First-principles data

HSE06 gives Pb2TiO(SeO3)2ClF in P21 a high-frequency dielectric constant ε_∞ of 4.01, an index of refraction (n) of 2.00, a refractive index anisotropy (Δn) of 0.193, a sub-bandgap reflectance of 0.111 and an electronic part of the polarisability (α_el) of 27.0 Å³ per formula unit.
r²SCAN gives Ca2TaWN5 in Cmc2_1 a high-frequency dielectric constant ε_∞ of 6.96, an ionic dielectric constant of 24.7, an index of refraction (n) of 2.64, a refractive index anisotropy (Δn) of 0.547, a sub-bandgap reflectance of 0.203 and an electronic part of the polarisability (α_el) of 19.1 Å³ per formula unit.
HSE06 gives BaB2S3O13 in Pnma a high-frequency dielectric constant ε_∞ of 2.44, an index of refraction (n) of 1.56, a refractive index anisotropy (Δn) of 0.027, a sub-bandgap reflectance of 0.048 and an electronic part of the polarisability (α_el) of 18.6 Å³ per formula unit.
B3LYP predicts that wolframite-type MgMoO4 has a high-frequency dielectric constant ε_∞ of 4.19.
r2SCAN and r2SCAN+rVV10 predicts that SeS in Fddd (remark: has imaginary modes) has a high-frequency dielectric constant ε_∞ of 4.23, an index of refraction (n) of 2.06, a refractive index anisotropy (Δn) of 0.512, a sub-bandgap reflectance of 0.120, an electronic part of the polarisability (α_el) of 8.78 Å³ per formula unit and a maximum polar-mode LO frequency ω_LO of 394 cm-1.
r2SCAN+U and HSE06 predicts that V2MoSiO6 in P1 has a high-frequency dielectric constant ε_∞ of 5.81, an ionic dielectric constant of 6.03, an index of refraction (n) of 2.41, a refractive index anisotropy (Δn) of 0.197, a sub-bandgap reflectance of 0.171 and an electronic part of the polarisability (α_el) of 14.7 Å³ per formula unit.
r²SCAN gives Sr3Al2N4 in Pnna a high-frequency dielectric constant ε_∞ of 5.02, an ionic dielectric constant of 15.2, an index of refraction (n) of 2.24, a refractive index anisotropy (Δn) of 0.021, a sub-bandgap reflectance of 0.147 and an electronic part of the polarisability (α_el) of 19.3 Å³ per formula unit.
r2SCAN and r2SCAN+rVV10 predicts that Cs3Y2I9 in P6_3/mmc (remark: has imaginary modes) has a high-frequency dielectric constant ε_∞ of 3.58, an ionic dielectric constant of 4.19, an index of refraction (n) of 1.89, a refractive index anisotropy (Δn) of 0.007, a sub-bandgap reflectance of 0.095 and an electronic part of the polarisability (α_el) of 70.4 Å³ per formula unit.
HSE06 gives In2TiO5 in Pnma a high-frequency dielectric constant ε_∞ of 4.60, an index of refraction (n) of 2.14, a refractive index anisotropy (Δn) of 0.117, a sub-bandgap reflectance of 0.132 and an electronic part of the polarisability (α_el) of 12.4 Å³ per formula unit.
HSE06 gives Sr2Ca2Sb2O in I4/mmm a high-frequency dielectric constant ε_∞ of 7.19, an index of refraction (n) of 2.68, a refractive index anisotropy (Δn) of 0.102, a sub-bandgap reflectance of 0.209 and an electronic part of the polarisability (α_el) of 30.8 Å³ per formula unit.
r²SCAN gives Sr2In2O5 in C2/m a high-frequency dielectric constant ε_∞ of 4.02, an ionic dielectric constant of 9.97, an index of refraction (n) of 2.00, a refractive index anisotropy (Δn) of 0.033, a sub-bandgap reflectance of 0.112 and an electronic part of the polarisability (α_el) of 16.0 Å³ per formula unit.
r²SCAN gives Ca2MgMoN4 in Pmn2_1 a high-frequency dielectric constant ε_∞ of 4.95, an ionic dielectric constant of 5.66, an index of refraction (n) of 2.23, a refractive index anisotropy (Δn) of 0.069, a sub-bandgap reflectance of 0.144 and an electronic part of the polarisability (α_el) of 16.6 Å³ per formula unit.
HSE06 predicts that PdBr2 in C2/c has a high-frequency dielectric constant ε_∞ of 5.05, an index of refraction (n) of 2.25, a refractive index anisotropy (Δn) of 0.774, a sub-bandgap reflectance of 0.148 and an electronic part of the polarisability (α_el) of 11.0 Å³ per formula unit.
Experimentally, Al(OH)3 (bayerite, P21/c) has a refractive index of 1.583 (at 589 nm, single value). Experimentally, Al(OH)3 (gibbsite, P21/c) has a size of the birefringence of 0.02 (at 589 nm). HSE06 predicts that Al(OH)3 in P212121 has a high-frequency dielectric constant ε_∞ of 2.66, an index of refraction (n) of 1.63, a refractive index anisotropy (Δn) of 0.022, a sub-bandgap reflectance of 0.058 and an electronic part of the polarisability (α_el) of 3.99 Å³ per formula unit.
r2SCAN and r2SCAN+rVV10 gives Hf(SeO4)2 in P-3m1 (remark: has imaginary modes) a high-frequency dielectric constant ε_∞ of 3.16, an index of refraction (n) of 1.78, a refractive index anisotropy (Δn) of 0.075, a sub-bandgap reflectance of 0.078, an electronic part of the polarisability (α_el) of 15.8 Å³ per formula unit and a maximum polar-mode LO frequency ω_LO of 1054 cm-1.
HSE06 gives SmCrO4 in I4122 a high-frequency dielectric constant ε_∞ of 4.02, an index of refraction (n) of 2.00, a refractive index anisotropy (Δn) of 0.213, a sub-bandgap reflectance of 0.112 and an electronic part of the polarisability (α_el) of 9.97 Å³ per formula unit.
r2SCAN+U and HSE06 gives GaCrAsO6 in P4_2nm (remark: has imaginary modes) a high-frequency dielectric constant ε_∞ of 5.46, an index of refraction (n) of 2.34, a refractive index anisotropy (Δn) of 0.066, a sub-bandgap reflectance of 0.161, an electronic part of the polarisability (α_el) of 12.1 Å³ per formula unit and a maximum polar-mode LO frequency ω_LO of 836 cm-1.
r²SCAN gives CaPt3O6 in Cmmm a high-frequency dielectric constant ε_∞ of 11.0, an ionic dielectric constant of 4.15, an index of refraction (n) of 3.31, a refractive index anisotropy (Δn) of 0.745, a sub-bandgap reflectance of 0.288 and an electronic part of the polarisability (α_el) of 21.8 Å³ per formula unit.
r²SCAN predicts that CdZn4Se5 in P3m1 has a high-frequency dielectric constant ε_∞ of 6.37, an ionic dielectric constant of 3.13, an index of refraction (n) of 2.52, a refractive index anisotropy (Δn) of 0.038, a sub-bandgap reflectance of 0.187 and an electronic part of the polarisability (α_el) of 36.6 Å³ per formula unit.
In experiments on Li2SiO3 (Cmc21), the refractive index is 1.611 (at 589 nm, greatest principal value, quoted from Merwin in Kracek). r²SCAN predicts that Li2SiO3 in Cmc21 has a high-frequency dielectric constant ε_∞ of 2.56, an ionic dielectric constant of 3.49, an index of refraction (n) of 1.60, a refractive index anisotropy (Δn) of 0.023, a sub-bandgap reflectance of 0.053 and an electronic part of the polarisability (α_el) of 4.78 Å³ per formula unit.
HSE06 predicts that BaBr2F8 in I-4 has a high-frequency dielectric constant ε_∞ of 2.47, an index of refraction (n) of 1.57, a refractive index anisotropy (Δn) of 0.106, a sub-bandgap reflectance of 0.049 and an electronic part of the polarisability (α_el) of 14.7 Å³ per formula unit.
r²SCAN gives Ba2SrBN3 in P4/mmm (remark: has imaginary modes) a high-frequency dielectric constant ε_∞ of 5.37, an index of refraction (n) of 2.32, a refractive index anisotropy (Δn) of 0.545, a sub-bandgap reflectance of 0.158, an electronic part of the polarisability (α_el) of 19.7 Å³ per formula unit and a maximum polar-mode LO frequency ω_LO of 1711 cm-1.
r2SCAN and r2SCAN+rVV10 gives RbTmS2 in R-3m a high-frequency dielectric constant ε_∞ of 4.48, an ionic dielectric constant of 6.18, an index of refraction (n) of 2.12, a refractive index anisotropy (Δn) of 0.200, a sub-bandgap reflectance of 0.128 and an electronic part of the polarisability (α_el) of 13.4 Å³ per formula unit.
r²SCAN predicts that SrVO2(PO4) in P2_1/c has a high-frequency dielectric constant ε_∞ of 3.46, an ionic dielectric constant of 8.98, an index of refraction (n) of 1.86, a refractive index anisotropy (Δn) of 0.107, a sub-bandgap reflectance of 0.090 and an electronic part of the polarisability (α_el) of 12.3 Å³ per formula unit.